Simulation summary

crystal, symmetry, functional, Hubbard-I f-ion valence, VB → f electron transfer energy in the Hubbard-I limit [eV]
Ba2 Ce1 O6 Pb1, I4/m, "the Hubbard-I limit (on PBEsol, with multiplets scaled to measurement)", 4, 1.9